Calculated properties

DFT-r2SCAN gives β′-AgMg (at 10 GPa) an average volume per atom of 16.2 Å^3/atom. Measurements on AgMg (Pm-3m) at ambient pressure find a volume of 18.00 Å³/atom (diffraction).
DFT-PBE gives Ag₂Cs₄O (space group I4/mmm) an E_form of -0.39 eV atom⁻¹.
DFT-r2SCAN gives Pd₂LiNa₃H₉ (space group P3̄m1) an average volume per atom of 9.4 Å^3/atom.
r²SCAN+rVV10 predicts that Ga₃PSe₃ (space group Pc) has an average volume per atom of 23.1 Å^3/atom.
PBEsol+DMFT at 600 K, paramagnetic predicts that FeYBr (space group P3̄m1) (double counting: following, kelvin: 600) has an energy gap from paramagnetic DMFT of 0.0 eV, a m*/m_band (DMFT) of 1.7, a coefficient of the T-linear electronic heat capacity per formula unit in DMFT of 13.1 mJ/(mol K²), a maximum persistent local magnetic moment along one axis in the paramagnetic state (DMFT) of 0.7 μ_B and a largest unscreened (instantaneous) local moment along one axis within DMFT of 1.88 μ_B.
DFT-HSE06 predicts that Tl₂AuAs (space group Cmcm) has a calculated band gap of 0.00 eV.
DD-r²SCANH with spin-orbit coupling predicts that KIO3 (space group I-42m) has a DD-r²SCANH direct–fundamental gap difference E_g,dir − E_g of 0.00 eV.
DFT-PBE gives Pd₃NaO₄ (space group Pm3̄n) a unit-cell edge length a of 5.728 Å. In experiments on it, a = 5.648 Å (cubic NaPt3O4 type, powder, diffraction).
r²SCAN+rVV10 predicts that ordered Zr₀.₅Ti₀.₅I₂ (space group Pmn2₁) has a mass density of 5.68 g/cm^3 and an E_coh of 3.74 eV atom⁻¹.
PBEsol, for the best-conducting or the mean polarisation predicts that ReHf₃ (space group Immm) (wavelength: 800, thickness: 10) has a lowest plasmon resonance energy (max-conductivity or avg. polarization) of 19.41 eV.
DFT-r2SCAN gives Cu₂BaTe₂ (space group I4/mmm) a mass density of 6.67 g/cm^3, a signed distance to the hull of all other phases (positive above) of 78 meV atom⁻¹ and an E_coh of 3.69 eV atom⁻¹.
DFT-r2SCAN predicts that InScS₃ (space group C2/m) has a mass density of 3.84 g/cm^3, a signed distance to the hull of all other phases (positive above) of 61 meV atom⁻¹ and an E_coh of 4.48 eV atom⁻¹.
DFT-r2SCAN gives wurtz-stannite MgCu₂SiS₄ an E_form of -0.85 eV atom⁻¹.
HSE06@PBE gives BeO (space group Fm-3m) a calculated band gap of 10.42 eV. In the lab, BeO (P63mc) shows a band gap of 10.5 eV.
DFT-r2SCAN predicts that MgCa₅P₄ (space group Pmn2₁) has a high-frequency dielectric constant of 7.32.
DFT-r2SCAN gives SrNaBN₂ (space group Aem2) a low-frequency dielectric constant of 9.1.
SevenNet-l3i5 (machine-learned potential) predicts that rock-salt TaC (+1% biaxial strain in the (001) plane, other dimensions held) has a frequency of the lowest Γ-point optical mode (negative values denote imaginary frequencies) of 466.4 1/cm.
DFT-HSE06 gives TlPF₆Ar₂ (space group Fm3̄m) a calculated direct band gap of 8.00 eV.
PET-OMat-S (machine-learned potential) gives AlSb (space group F4̄3m) (+3% uniaxial strain along [001], other dimensions held) an energy relative to the unstrained structure of 6.310 meV atom⁻¹ and a σ (uniaxial, tension positive) of 2.170 GPa.
DFT-PBEsol gives Sc2InAlN4 (space group R3m) a unit-cell edge length a of 3.129 Å, a lattice parameter c of 30.54 Å, a mass density of 5.535 g/cm^3 and a mean nearest-neighbour distance of 2.184 Å.
PET-MAD-S 1.6 (machine-learned potential) gives zinc-blende BN (-1% biaxial strain in the (110) plane) a mean phonon thermal conductivity κ_ph at a temperature of 300 K of 908.6 W/mK and an orientation-averaged phonon thermal conductivity at 300 K for isotopically pure material of 1785 W/mK. Measurements on unstrained BN (zinc blende, F-43m) find a thermal conductivity of 7.4 W/(cm K) (300 K, highest experimentally achieved).
DFT-r2SCAN gives MgNi2H3 (space group I4/mmm) a mass density of 5.18 g/cm^3, an E_coh of 3.19 eV atom⁻¹ and a density of states at the Fermi level of 0.18 per eV per atom.
DFT-r2SCAN gives TiAcSi₃ (space group P6₃/mmc) an E_form of -0.64 eV atom⁻¹.
DFT (LDA) gives Cu2In2HfSnO8 (space group Imm2) a D(E) averaged from about 0.4 eV below to about 0.4 eV above E_F of 0.357 states/eV per atom, a spin polarization ratio near the Fermi energy of -18.65 % and a largest local spin magnetic moment μ_spin of 0.113 μ_B.